Table 6. First electron affinity of some elements
Element	EA (kJ/mol)
lutetium (Lu)	23
hafnium (Hf)	17
tantalum (Ta)	32
tungsten (W)	79
rhenium (Re)	5.8
osmium (Os)	104